DFT results

ZrNi2Si2 (space group I4/mmm), +1.2% biaxial strain in the (001) plane / r2SCAN+SOC / DOS near E_F (about ±0.2 eV) 0.519 states/eV per atom / energy relative to the unstrained structure 3.116 meV/atom / average in-plane stress (σ_xx + σ_yy)/2 (tensile > 0) 2.856 GPa
tetragonal HfZrMoZn (space group No. 99) / DFT-PBEsol / DOS near E_F (about ±0.2 eV) 0.861 states/eV per atom / average Fermi velocity 3.773 10⁵ m/s / G_Hill 44.98 GPa / modulus of elasticity (Hill average) 121.2 GPa / single-crystal elastic constant C11 210.9 GPa / single-crystal elastic constant C12 118.5 GPa
Ag (space group Fm-3m), +2% uniaxial strain along [110] / DFT-r2SCAN / DOS near E_F (about ±0.2 eV) 0.259 states/eV per atom / average Fermi velocity 14.70 10⁵ m/s / Drude plasma energy ħω_p averaged over directions 9.320 eV / direction-averaged ρλ 8.535 10⁻¹⁶ Ω m² / energy relative to the unstrained structure 1.650 meV/atom / uniaxial tensile stress (negative in compression) 1.598 GPa [measured: unstrained Ag (Fm-3m): plasma energy 9.2 eV (optical constants)]
tetragonal AgCu9 (space group No. 83), (101) slab, thickness t = 12.2 Å / DFT-r2SCAN (remark: doubtful) / DOS near E_F (about ±0.2 eV) 0.284 states/eV per atom
hexagonal InTi5 (space group No. 187), at p = 10 GPa / DFT-HSE06 / DOS near E_F (about ±0.2 eV) 0.539 states/eV per atom
LaYInGa, (110)-oriented slab, thickness ≈ 8 Å, Sn substituted for the outermost In / DFT-HSE06 / DOS near E_F (about ±0.2 eV) 0.504 states/eV per atom
Pt5Zn (space group Cmmm) / SCAN+rVV10 / DOS near E_F (about ±0.2 eV) 0.718 states/eV per atom
rhombohedral Pd2CuSn4 (space group No. 166), (10-10) biaxial strain, ε = +0.8% / HSE12 / DOS near E_F (about ±0.2 eV) 0.274 states/eV per atom / energy relative to the unstrained structure 1.019 meV/atom / average in-plane stress (σ_xx + σ_yy)/2 (tensile > 0) 1.005 GPa
orthorhombic Pt2GeBi (space group No. 57), (100) slab, thickness t = 7.8 Å / DFT-r2SCAN / DOS near E_F (about ±0.2 eV) 0.527 states/eV per atom
rhombohedral Zr2InN (space group No. 166), (11-20) slab, thickness t = 6.5 Å / HSE12s / DOS near E_F (about ±0.2 eV) 0.468 states/eV per atom
orthorhombic RuPd4PtSi3 (space group No. 38) / DFT-HSE06 / DOS near E_F (about ±0.2 eV) 0.274 states/eV per atom
Ba3Al2Sn2 (space group Immm), (100) surface, 9.1 Å film / DFT-r2SCAN / DOS near E_F (about ±0.2 eV) 0.817 states/eV per atom
trigonal Cu4Zn3Al2 (space group No. 164), (10-10) slab, thickness t = 3.6 Å / DFT-PBEsol / DOS near E_F (about ±0.2 eV) 0.476 states/eV per atom
tetragonal Ba4CaAg (space group No. 123), (110) slab, thickness t = 11.6 Å / HISS / DOS near E_F (about ±0.2 eV) 1.086 states/eV per atom
δ′-NbN (space group P63/mmc), at 2.5 GPa / DFT-PBEsol / DOS near E_F (about ±0.2 eV) 0.202 states/eV per atom / average Fermi velocity 4.805 10⁵ m/s / G_Hill 215.6 GPa / modulus of elasticity (Hill average) 537.6 GPa / single-crystal elastic constant C11 634.5 GPa / single-crystal elastic constant C12 237.1 GPa [measured: NbN (hexagonal epsilon-NbN, P63/mmc) at ambient pressure: shear modulus 200.5 GPa (ceramic, 300 K, ultrasonic interferometry); NbN (hexagonal) at ambient pressure: Young's modulus 480 GPa]
hexagonal Zr4AgSnC2 (space group No. 187) / DFT-PBEsol (remark: doubtful: the average over energy may be far from the value at the Fermi level itself, and can even change the other way) / DOS near E_F (about ±0.2 eV) 0.595 states/eV per atom
Nb2VS2Se4 (space group P3m1) / rev-vdW-DF2+SOC / DOS near E_F (about ±0.2 eV) 0.826 states/eV per atom / maximum site-projected spin moment 0.709 Bohr magnetons / maximum absolute m_orb over all atomic sites 0.015 Bohr magnetons
tetragonal VFeCoGe (space group No. 99) / DFT-r2SCAN / DOS near E_F (about ±0.2 eV) 0.390 states/eV per atom / average Fermi velocity 3.175 10⁵ m/s / spin polarization near E_F 52.45 % / G_Hill 77.32 GPa / modulus of elasticity (Hill average) 198.6 GPa / single-crystal elastic constant C11 234.3 GPa
tetragonal Zr2Ir (space group No. 140), shear strain of +3% between the [100] and [001] directions / r2SCAN+SOC / DOS near E_F (about ±0.2 eV) 1.021 states/eV per atom / energy relative to the unstrained structure 2.432 meV/atom / shear component of the stress tensor 1.243 GPa
cubic Zr6AlSnC2 (space group No. 225) / SOGGA / DOS near E_F (about ±0.2 eV) 0.541 states/eV per atom
tetragonal Sc2Ti2BiSb (space group No. 107) / TPSS / DOS near E_F (about ±0.2 eV) 1.151 states/eV per atom
orthorhombic ordered Mo0.4W0.6C (space group No. 38) / vdW-DF3-opt1 / DOS near E_F (about ±0.2 eV) 0.185 states/eV per atom
hexagonal Pt2SnBi (space group No. 187), (11-20) slab, thickness t = 8.5 Å / r2SCAN+SOC (remark: doubtful) / DOS near E_F (about ±0.2 eV) 0.515 states/eV per atom
orthorhombic SnGe2 (space group No. 74), (001) slab, hydrogen-terminated film, 12.0 Å thick / DFT-PBEsol / DOS near E_F (about ±0.2 eV) 0.038 states/eV per atom